Crystal & Space group & Case & Method & Remark & Result & experiment \\
\hline
MnSrSbF & P4/nmm, no. 129 & - & DFT (r2SCAN) & - & Mn quadrupolar coupling constant C$_{Q}$ (absolute value) 7.83 MHz; highest NQR transition frequency for Mn 2.35 MHz; principal component of the electric field gradient at the antimony site -3.92 ×10²¹ V/m²; asymmetry parameter of the electric field gradient at Sb 0.00; Sb quadrupolar coupling constant C$_{Q}$ (absolute value) 51.5 MHz; highest NQR transition frequency for Sb 15.5 MHz & - \\
TlNa$_{2}$SbO$_{4}$ & I-42m, no. 121 & - & DFT (r2SCAN) & - & calculated direct band gap 3.006 eV & - \\
BeP$_{2}$ & C2/c, no. 15 & - & DFT (r2SCAN) & - & pressure derivative of the band gap -13.5 meV/GPa; calculated ∂E$_{g}$/∂(ln V) 1.28 eV; calculated direct-gap volume deformation potential a$_{V}$ 1.13 eV; B 94.7 GPa & - \\
IrHfYO$_{6}$ & P-31c, no. 163 & - & DFT (r2SCAN) & - & formation energy relative to the convex hull 95 meV atom⁻¹; cohesive energy (E$_{coh}$) 6.44 eV per atom; D$_{calc}$ 7.91 g/cc; ΔH$_{f}$ (incl. SOC) -2.605 eV per atom & - \\
Sn$_{18}$Hf$_{36}$LiP$_{17}$ & P-3m1, no. 164 & - & DFT (r2SCAN) & - & compression modulus 119 GPa & - \\
sigma-phase AlTa$_{2}$ & - & at 600 K & DFT (r2SCAN) & metallic, and in good metals electrons carry most of the heat; the lattice part leaves out scattering by electrons, so may be too high & lattice thermal conductivity κ$_{L}$ in the a direction 7.4 W m-1 K-1; lattice thermal conductivity κ$_{l}$ in the b direction 7.4 W m-1 K-1; c-axis lattice thermal conductivity 15 W m-1 K-1 & - \\
Ba$_{2}$CsIO$_{6}$ & R-3, no. 148 & - & r2SCAN shifted to the HSE06 gap & - & n$_{⊥c}$ (λ = 589 nm) 1.84; refractive index at 589 nm for light polarized along c 1.83 & - \\
AgHf$_{2}$ & I4/mmm, no. 139 & - & PBEsol+SOC & - & phonon cutoff energy 21 meV & - \\
TiAl3 & P4/mmm & - & hybrid DFT (HSE06) & - & E$_{f}$ -0.18 eV per atom & TiAl3 (I4/mmm): formation enthalpy = -148 kJ/mol (at 298 K, by direct reaction calorimetry) \\
Y4InS3 & I4/mmm & - & r2SCAN+SOC & - & average volume per atom 23.5 Å^3/atom & - \\
C$_{6}$H$_{4}$AgNO$_{2}$ & P2$_{1}$/c, no. 14 & - & r2SCAN+rVV10 & - & calculated band gap 2.43 eV & - \\
Mg$_{2}$OSe & Pmmn, no. 59 & selenium antisite on the oxygen site ($\mathrm{Se_{O}}$), in the growth that favours it most & r2SCAN with HSE06 band edges & - & formation energy for E$_{F}$ in the middle of the band gap 2.15 eV & - \\
MoMn2Al & Fm-3m & -3% biaxial strain in the (001) plane & LAK & doubtful & density of states within about 0.2 eV of the Fermi energy 0.408 states/eV per atom; avg. Fermi velocity v$_{F}$ 3.468 10⁵ m/s; degree of spin polarisation around E$_{F}$ -24.58 %; largest on-site spin moment 3.642 μB; total energy per atom referenced to zero strain 11.53 meV atom⁻¹; avg. in-plane stress (+ = tension) -3.865 GPa & - \\
Rb2UO2Cl4·2H2O & P-1 & electrons & HSE06+SOC & The electrons are so heavy that they may hop rather than move in bands, which the calculation assumes & Seebeck coefficient at 300 K and a carrier concentration of 1e+18 cm⁻³ -754 uV/K; Seebeck coefficient at 300 K and a carrier concentration of 1e+19 cm⁻³ -555 uV/K; Seebeck coefficient at 300 K and a carrier concentration of 1e+20 cm⁻³ -356 uV/K; Seebeck coefficient at 300 K and a carrier concentration of 1e+21 cm⁻³ -145 uV/K & - \\
CuAgSc$_{2}$ & Cmcm, no. 63 & - & hybrid DFT (HSE06) & - & calculated band gap 0.00 eV & - \\
Zn$_{8}$Au$_{6}$Cu & R-3, no. 148 & - & DFT (r2SCAN) & - & ε″ (interband, 3 eV) 8.5; ε″ (interband, 5 eV) 4.6 & - \\
Au$_{4}$Tl$_{2}$S$_{3}$ & Pmmn, no. 59 & - & hybrid DFT (HSE06) & - & optical dielectric constant 8.93; refraction index 2.99; birefringence magnitude 0.248; electronic zero-frequency reflectivity R(0) 0.248; electronic dipole polarizability 38.4 Å³ per formula unit & - \\
AuCs$_{2}$As & Cmcm, no. 63 & - & DFT (PBEsol) & - & average electron effective mass 0.38 m₀ & - \\
ScCuBaTe$_{3}$ & Cmcm, no. 63 & - & r2SCAN+rVV10 & - & principal component of the electric field gradient at the barium site 0.81 ×10²¹ V/m²; asymmetry parameter of the electric field gradient at Ba 0.74; Ba quadrupolar coupling constant C$_{Q}$ (absolute value) 4.65 MHz; highest NQR transition frequency for Ba 2.53 MHz; principal component of the electric field gradient at the copper site 0.33 ×10²¹ V/m²; asymmetry parameter of the electric field gradient at Cu 0.91 & - \\
PdGeS & Pca21 & - & PBEsol+DMFT & - & largest screened d-shell local moment in the paramagnetic phase 0.000 μB; maximum instantaneous local moment of a d shell 0.867 μB & - \\
cubic CaF$_{2}$ & - & calcium–fluorine divacancy ($\mathrm{V_{Ca}}$–$\mathrm{V_{F}}$) & PBE0 & - & complex binding energy ($\mathrm{V_{Ca}}^{1-}$ + $\mathrm{V_{F}}^{1+}$ → ($\mathrm{V_{Ca}}$–$\mathrm{V_{F}}$)$^{0}$, energy released on pairing) 1.01 eV; complex binding energy ($\mathrm{V_{Ca}}^{2-}$ + $\mathrm{V_{F}}^{1+}$ → ($\mathrm{V_{Ca}}$–$\mathrm{V_{F}}$)$^{1-}$, energy released on pairing) 1.37 eV; complex binding energy ($\mathrm{V_{Ca}}^{2-}$ + $\mathrm{V_{F}}^{0}$ → ($\mathrm{V_{Ca}}$–$\mathrm{V_{F}}$)$^{2-}$, energy released on pairing) 0.07 eV & - \\
Ru$_{5}$Si$_{3}$ & P6$_{3}$/mcm, no. 193 & neutral silicon antisite on the ruthenium site ($\mathrm{Si_{Ru}}$) (14-fold site), 32-atom cell & hybrid DFT (HSE06) & - & density of states within about 0.4 eV of the Fermi energy 0.348 states/eV per atom & - \\
CuBaBSe$_{3}$ & C2/m, no. 12 & - & DFT (PBEsol) & doubtful & ε$_{∞}$ (isotropic average) 8.514; mean long-wavelength refractive index 2.918 & - \\
Al$_{2}$Li$_{3}$H$_{9}$ & P6$_{3}$/m, no. 176 & (10-10) slab & r2SCAN+rVV10 & - & surface ionization potential (semilocal DFT) 5.26 eV; depth of the conduction band minimum below the vacuum level in semilocal DFT 1.46 eV & - \\